Simulation summary

PET-OMat-S+D3(BJ) (machine-learned potential) run on In2Al2PAs3 (R3m), +2.25% shear strain between [1-100] and [11-20] (remark: without LO-TO splitting) finished: ω_max(Γ) = 369 cm-1
HSE06 with spin–orbit coupling run on BaLaMgSbO₆ (F4̄3m), hole-type charge carriers finished: Seebeck coefficient (1e+18 cm⁻³ doping, 600 K) = 801 uV/K, Seebeck coefficient (1e+19 cm⁻³ doping, 600 K) = 602 uV/K, Seebeck coefficient (1e+20 cm⁻³ doping, 600 K) = 404 uV/K, Seebeck coefficient (1e+21 cm⁻³ doping, 600 K) = 210 uV/K
r2SCAN meta-GGA run on Y8Zn2Ga (C2/m) finished: g(EF) = 0.73 per eV per atom
r2SCAN meta-GGA run on CsLaO₂ (R3̄m) finished: La–O nearest-neighbor distance = 2.47 angstrom, Cs–O nearest-neighbor distance = 3.15 angstrom
r2SCAN meta-GGA run on V₅Mn₃ (P4/mmm) finished: reflectivity (450 nm) = 54 %, reflectivity (550 nm) = 55 %, reflectivity (633 nm) = 55 %, reflectivity (650 nm) = 55 %
r2SCAN meta-GGA run on TaIr₂Zn (Pmmm) finished: 5d-projected electron count per Ta site in the occupied bands = 3.9, mean energy of the filled tantalum 5d states measured from the Fermi level = -3.75 eV, 5d-projected electron count per Ir site in the occupied bands = 8.1, mean energy of the filled iridium 5d states measured from the Fermi level = -3.38 eV, 3d-projected electron count per Zn site in the occupied bands = 9.9, mean energy of the filled zinc 3d states measured from the Fermi level = -7.61 eV
r²SCAN-L run on RbTlCu2H4 (F-43m) finished: CBM effective mass = 0.41 m_0
r²SCAN+rVV10 run on C₁₀H₁₀ClNO (P2₁) finished: stiffness matrix element C46 = 1.2 GPa
r2SCAN meta-GGA run on K₄CuV₅O₁₅Cl (P4) finished: band-gap shift per unit pressure = -143 meV/GPa, calculated bandgap volume deformation potential αV = 4.51 eV, calculated change in the smallest direct energy gap per unit volumetric strain = 4.43 eV, bulk modulus = 31.6 GPa
PBEsol+DMFT at 600 K run on zinc-blende FeN (F4̄3m), double counting: following, bands: pbesol, kelvin: 600 finished: minimum of the magnetic-ion character at the VBM and at the CBM (DMFT, 0 if gapless or if the gap is set by a wide band) = 0.00 %
r²SCAN+rVV10 run on Na₂Ag₂ThSe₄ (C2/m) finished: hull distance = 34 meV/atom, cohesive energy per atom = 4.04 eV atom⁻¹, D_calc = 6.04 g/cm3, spin-orbit-corrected formation energy per atom = -1.180 eV atom⁻¹
Boltzmann equation in the hybrid HSE06 run on GaHf₂SbO₈ (Immm), temperature: 300 finished: direction-averaged lattice thermal conductivity κ_lat at room temperature from the HSE06 phonon BTE = 17.38 W/(m K), lowest principal lattice thermal conductivity κ_lat at room temperature with the HSE06 hybrid functional = 15.0 W/(m K), ratio of largest to smallest principal lattice thermal conductivity at room temperature from the phonon Boltzmann equation at the HSE06 level = 1.31, mean relative phonon linewidth at room temperature (BTE, HSE06) = 1.61 %, off-diagonal fraction κOD/κL at room temperature from phonon Boltzmann transport at the HSE06 level = 2.40 %
r2SCAN meta-GGA run on La₅Al₉ (R3̄m) finished: bare plasma frequency ωpl = 2.66 eV, root-mean-square Fermi velocity = 3.03 ×10⁵ m/s, λ × ρ0 = 23.5 ×10⁻¹⁶ Ω m², minimum plasma frequency = 2.51 eV, ħω_p (max) = 2.73 eV, resistivity scaling figure of merit ρλ for the best axis = 22.8 ×10⁻¹⁶ Ω m²
r²SCAN+U run on Tl₂CrPu₃O₁₂ (C2/m) finished: 6d-projected electron count per Pu site in the occupied bands = 1.6, occupied Pu 6d band center relative to the valence band maximum = -4.18 eV, 5f-projected electron count per Pu site in the occupied bands = 4.8, occupied Pu 5f band center relative to the valence band maximum = -2.20 eV, 2p-projected electron count per O site in the occupied bands = 4.5, occupied O 2p band center relative to the valence band maximum = -3.05 eV
r2SCAN meta-GGA run on Mg₆HfO₈ (Fm3̄m), T/K = 300 finished: median phonon MFP for thermal transport = 52 nm, median phonon group velocity (heat-carrying modes) = 4.1 km/s, median lifetime of heat-carrying phonons = 9.3 ps
HSE06 hybrid DFT run on K₂AgSbS₄ (Pnn2), F_S defect, 4c (0.04, 0.8, 0.32) finished: E(-/+) - E_VBM = 0.93 eV, E_CBM - E(-/+) = 1.28 eV
r²SCAN+rVV10 run on tetragonal BaHfN₂(001) with a fcc Al(100) overlayer (remark: this method failed a lab check: work of separation) finished: ideal work of separation (W_sep) = 1.01 J/m²
r²SCAN+U run on LiFeO2 (Pna21), at 300 K finished: κph ∥ a = 18 W/(m K), LTC along the b-axis = 18 W/(m K), κph ∥ c = 20 W/(m K)
r2SCAN meta-GGA run on ScMgGa2 (P4/mmm), (001) surface, ending in 2 Ga over ScMg finished: E_vac − EF = 4.4 eV
r2SCAN meta-GGA run on RhPt2Al3 (P4/mmm) finished: modulus of rigidity = 48.3 GPa, Young's modulus of elasticity = 135 GPa, Poisson coefficient = 0.39, D_calc = 11.3 g/cm3, bulk modulus = 207 GPa, A^U = 4.8
r2SCAN meta-GGA run on Ag4Sb3S8 (R-3m) finished: Ag–S nearest-neighbor distance = 2.41 angstrom, Sb–S nearest-neighbor distance = 2.68 angstrom, minimum Ag–Ag interatomic distance = 2.74 angstrom
r²SCAN+rVV10 run on ML Bi₂Te₃ contacted by NiTe₂ finished: unrelaxed work of separation W_sep = 0.292 J/m², interlayer distance = 3.39 angstrom, contact work function = 4.66 eV, change in vacuum level upon adsorption of the 2D material = -0.0764 eV
PET-OMAD-S (machine-learned potential) run on ScTiAg (P4/nmm) finished: lowest zone-centre optic mode frequency (negative when imaginary) = 79.62 cm-1
r²SCAN+rVV10 run on KNaSe₃ (Cmc2₁) finished: electron effective mass along the a axis = 0.26 m_0, electron effective mass along the c axis = 0.74 m_0
r²SCAN+rVV10 with HSE06 band edges run on ML phosphorene contacted by Ru(0001) (remark: the sheet didn't stay whole; this method failed a lab check: a barrier's change between two contacts, against spectra) finished: electron Schottky barrier = 0.574 eV, hole Schottky barrier = 0.943 eV
r2SCAN meta-GGA run on CuCd2GaSe4 (I-4), -2.4% biaxial strain in the (110) plane finished: lowest zone-centre optic mode frequency (negative when imaginary) = 44.90 cm-1
r²SCAN+rVV10 run on amorphous La₂O₃-Ta₂O₅-TiO₂-GeO₂ (molar ratio 23.9:21:29:26.1) (remark: a learned potential made the glass) finished: material density = 6.13 g/cm3
r2SCAN meta-GGA run on La₅In (P6̄2m) finished: V/N = 34 Å³ per atom
r2SCAN meta-GGA run on YHfZr₂P₄ (P2/m) finished: stiffness matrix element C46 = 39.6 GPa
DFT-LDA run on Sb₂AsS₂ (C2/m), +1.5% equibiaxial strain in (100) finished: V/N = 23 Å³ per atom; vs observed: unstrained Sb2AsS2 (C2/m): volume 24.04 Å³/atom (diffraction)
r²SCAN+rVV10 run on C22H22CuN8O4 (P-1) finished: Vzz at the Cu nucleus = 3.15 ×10²¹ V/m², Cu-site field-gradient asymmetry parameter = 0.82, unsigned quadrupole coupling constant (QCC) of Cu = 16.7 MHz, maximum copper nuclear quadrupole resonance (NQR) frequency = 9.27 MHz
GGA-PBEsol run on LaBiO3 (P-3m1) (remark: doubtful) finished: CBM effective mass = 0.79 m_0